Q: What does SCAN give for trigonal Al3B3As4Sb2 (P3m1) (remark: doubtful: it includes the strain energy of another functional's geometry)?
A: The heat of formation is 0.07 eV/atom.

Task: estimate the r²SCAN result for K6(SeO5)(SeO4) (P41212).
Answer: heat of formation -1.50 eV/atom

Q: What does r²SCAN give for K3AuO (Pm-3m)?
A: The heat of formation is -0.82 eV/atom.

Task: estimate the WC result for post-perovskite NaZnF3 (Cmcm) (remark: doubtful: it includes the strain energy of another functional's geometry).
Answer: heat of formation -2.75 eV/atom
In experiments on NaZnF3 (Pnma), the formation enthalpy is -1341 kJ/mol (powder, 298 K, quantitative DTA of the reaction NaF + ZnF2).

Task: estimate the r²SCAN result for tetragonal Y4RhIr3 (P4/mmm).
Answer: heat of formation -0.88 eV/atom

Q: What does PBEsol give for tetragonal ordered Hf0.75Zr0.25O2 (P-42m)?
A: The heat of formation is -3.51 eV/atom.

Task: estimate the r²SCAN result for orthorhombic Hf2Mn4CuGa2C3 (Cmcm).
Answer: heat of formation -0.39 eV/atom

Task: estimate the r2SCAN+rVV10 result for orthorhombic Ag2GeS3 (Cmc21).
Answer: heat of formation -0.28 eV/atom
Experiment gives Ag2GeS3 (Cmc21) a formation enthalpy of -198 kJ/mol, or -0.342 eV/atom (298 K, EMF).

Q: What does r2SCAN+U give for alpha-MnF4?
A: The heat of formation is -2.43 eV/atom.
In experiments on MnF4 (phase not stated), the formation enthalpy is -2.297 eV/atom (298 K).

Q: What does TPSS give for monoclinic K2AlInSb2 (Cm) (1/1 superlattice) (remark: doubtful: it includes the strain energy of another functional's geometry)?
A: The heat of formation is -0.32 eV/atom.

Q: What does BEEF-vdW give for tetragonal HfAg (P4/nmm)?
A: The heat of formation is -0.08 eV/atom.

Task: estimate the r²SCAN result for tetragonal IrCu2Zn (P4/mmm).
Answer: heat of formation -0.10 eV/atom

Q: What does r2SCAN+rVV10 give for RbTcCl6 (R-3m)?
A: The heat of formation is -1.28 eV/atom.

Q: What does PBEsol give for trigonal HgCd7S6Se2 (P3m1)?
A: The heat of formation is -0.56 eV/atom.

Task: estimate the r²SCAN result for Ta6NiRu5 (Immm).
Answer: heat of formation -0.31 eV/atom

Task: estimate the r²SCAN result for glaserite-type Rb3NaRu2O8.
Answer: heat of formation -1.48 eV/atom

Task: estimate the r2SCAN+rVV10 result for triclinic RbBiSn2Cl8 (P-1).
Answer: heat of formation -1.38 eV/atom

Q: What does r2SCAN+rVV10 give for Th2PaPuSe4 (P2/m)?
A: The heat of formation is -1.68 eV/atom.

Task: estimate the r²SCAN result for Au3Sn2 (Fdd2).
Answer: heat of formation -0.04 eV/atom

Q: What does r²SCAN give for tetragonal MgHgC4N4S4 (I-4)?
A: The heat of formation is -0.11 eV/atom.

Task: estimate the BLYP result for monoclinic Sr2Ag2ZrS5 (C2/m) (remark: doubtful: it includes the strain energy of another functional's geometry).
Answer: heat of formation -1.47 eV/atom

Task: estimate the r2SCAN-L result for orthorhombic Cu2MgSiS4 (Pmn21).
Answer: heat of formation -0.79 eV/atom

Q: What does r²SCAN give for orthorhombic KFeO2 (Pbca)?
A: The heat of formation is -1.82 eV/atom.
Experiment gives KFeO2 (Pbca) a formation enthalpy of -691 kJ/mol (298 K, thermochemical tables).

Task: estimate the r2SCAN+rVV10 result for rhombohedral Tl3Tm3NpS8 (R-3m).
Answer: heat of formation -1.75 eV/atom